DFT results

At the GGA-PBEsol level, cubic TiSrO3 shows a direction-averaged optical dielectric constant of 6.357, an isotropically averaged refractive index n(λ → ∞) of 2.521 and an extraordinary minus ordinary refractive index of 0.000. As measured, TiSrO3 (Pm-3m) has an electronic permittivity of 6.1 (from refractive index squared) and a refractive index of 2.41 (cubic, mean index). As measured, TiSrO3 (phase not stated) has a size of the birefringence of 0.001 (single crystal, 99% 18O-substituted, ferroelectric, approximate low-temperature maximum, zero field, rotating analyzer).
At the r2SCAN+rVV10 level, InSCl (P21/m) shows a mass density of 4.11 g/cm^3, an energy above the convex hull of competing phases of 34 meV/atom and a cohesive energy of 3.39 eV/atom.
According to GGA-PBE, the (111) face of CaCl2 (Fm-3m) (15.3 Å thick film) (remark: doubtful: it includes the strain energy of another functional's geometry) has a surface energy per unit area of 0.13 J/m².
At the r2SCAN+U level, Li4V3O7 (P1) shows a formation energy of -2.46 eV/atom.
According to r²SCAN, YNi2B2C (I4/mmm) (-3% biaxial strain in the (001) plane) has a N(E) within ~0.2 eV of EF of 0.459 states/eV per atom, an orientationally averaged unscreened plasma frequency of 4.891 eV, a free-carrier plasma energy in the ab plane of 4.875 eV, a Drude plasma frequency for light polarized along c of 4.922 eV, a direction-averaged ρλ of 9.404 10⁻¹⁶ Ω m² and a product of resistivity and electron mean free path in the ab plane of 9.736 10⁻¹⁶ Ω m². Experiment gives unstrained YNi2B2C (I4/mmm) a plasma energy of 4.25 eV (reflectance and EELS) and a plasma energy of 4.25 eV (by reflectance and electron energy loss).
According to r2SCAN+rVV10, Ca2Ba2P2O (I4/mmm) has a net magnetization of 0.00 Bohr magnetons per atom.
At the r²SCAN level, Pd2CsH (Fd-3m) shows a formation energy of -0.20 eV/atom.
According to r²SCAN, Ni2Ru(CN)6 (P-31m) has a largest atom-resolved magnetic moment of 1.61 μB, a magnetic polarization J of 0.00 T and a FM stabilisation energy against the most favourable competing order of -6 meV per magnetic atom.
At the GGA-PBEsol level, fct PtFe shows a phonon contribution to the resistivity at T = 300 K along the best-conducting axis of 3.66 uOhm cm, a mean spin polarization of the phonon-limited electrical conductivity of 78 %, an unsigned mean current spin polarisation with phonon scattering alone of 78 % and a maximum current spin polarization in any direction (electron–phonon scattering only) of 80 %.
At the HSE level, Cl_Se (next to 1 Pt and 2 Zr) in a sheet of PtZrS2Se2 (8.33% Cl-doped) (remark: doubtful) shows an EA of 6.03 eV.
At the GGA-PBEsol level, defect chalcopyrite CdGa2Te4 (I-4) (remark: doubtful) shows an average electron effective mass of 0.11 mₑ.
At the PET-OMAD-S (machine-learned potential) level, InAgTe2 chalcopyrite shows a Voigt–Reuss–Hill shear modulus of 16.06 GPa, an E_Hill of 42.51 GPa, an elastic stiffness c11 of 53.20 GPa, an elastic stiffness c12 of 33.62 GPa, an elastic stiffness c13 of 33.41 GPa and an elastic stiffness c33 of 53.67 GPa.
At the r2SCAN+U+rVV10 level, CrRb3F6 (Fm-3m) (remark: the magnetic order is undecided) shows a net magnetization of 0.30 Bohr magnetons per atom.
At the r²SCAN level, NbMnO4 (P-421m) shows a mass density of 5.26 g/cm^3 and a cohesive energy of 6.05 eV/atom. Experimentally, NbMnO4 (rutile, P42/mnm) has a density of 5.02 g/cm³ (293 K, pycnometry).
According to GGA-PBEsol, K4Br3F (Pm-3m) (remark: doubtful: the cell and its end members may not have kept one structure) has a mixing energy relative to KF and KBr in the Fm-3m structure of 98.54 meV/atom.
According to r²SCAN, Ni2BeSi (Fm-3m) has a net magnetization of 0.00 Bohr magnetons per atom.
At the GGA-PBEsol level, NaNCO (R3m) shows an atomic volume of 14.1 Å³ per atom. Measurements on NaNCO (R3m) find a volume of 13.93 Å³/atom (diffraction).
At the r²SCAN level, Pt2AgO4 (R-3m) shows a mass density of 10.38 g/cm^3, a cohesive energy of 4.08 eV/atom and a density of states at the Fermi energy of 0.26 per eV per atom.
According to r²SCAN, ZrSrF6 (Fm-3m) has an atomic volume of 21.8 Å³ per atom.
At the PET-OMAD-S (machine-learned potential) level, ScAgO2 (P63/mmc) shows an atomic volume of 13.5 Å³ per atom.
According to PET-OMAD-S (machine-learned potential), Ni3Pb (Pm-3m) (remark: without LO-TO splitting) has a highest optical phonon frequency at Γ of 227 cm-1.
According to PBE0, Mg2Rb3F7 (I4/mmm) has a calculated lowest direct bandgap of 9.60 eV, a mass density of 3.96 g/cm^3 and an energy above the convex hull of competing phases of 1 meV/atom.
According to r2SCAN+rVV10, TiHg2Se2 (P-3m1) has a formation energy of -0.76 eV/atom.
At the PBE+D3(BJ) level, a two-dimensional crystal of NiSe (P4/nmm) (1L nanosheet) (remark: doubtful) shows a cleavage energy Ecl of 0.91 J/m².
According to phonons alone in PBEsol, at 300 K, CuSrSbF (P4/nmm) has an electron mean free path at 300 K of 6.6 nm.
At the HSE level, SnNaAs (P63mc) shows a calculated lowest direct bandgap of 1.00 eV and a calculated fundamental gap including spin–orbit effects of 0.59 eV. In experiments on SnNaAs (P63mc), the smallest direct gap is 0.76 eV (powder, diffuse reflectance) and the band gap is 0.65 eV (powder, diffuse reflectance).
According to r2SCAN+U, K2CoGeO4 (I-4) has a net magnetization of 0.38 Bohr magnetons per atom.
According to r2SCAN+rVV10, Al2Te5 (I4/m) has a formation energy of -0.39 eV/atom.
According to r²SCAN, Nb4YC5 (R-3m) has a G-modulus of 189 GPa and a modulus of elasticity of 458 GPa.
At the SCAN level, GeSi3 (P3m1) (-1.5% uniaxial strain along [0001]) shows a directionally averaged hole effective mass (harmonic mean) of 0.219 mₑ, a strain energy per atom of 3.122 meV/atom and a uniaxial stress σ (positive in tension) of -3.216 GPa.
According to r2SCAN, for the best-conducting or the mean polarisation, TaCaN2 (P63/mmc) has a lowest plasmon excitation energy (polarization-averaged or polarized along the best-conducting direction) of 1.95 eV.
At the GGA-PBE level, Y2Sb2TeI (P4/nmm) (wavelength: 633, thickness: 10) shows a C* (CIE L*C*h) of 3, a solar-weighted absorptance of a planar surface of 55 %, a daylight transmittance at a film thickness of 10 nm of 38 %, a width of the hyperbolic energy window of 0.47 eV and a polarization contrast in reflectance at 633 nm of 2 points.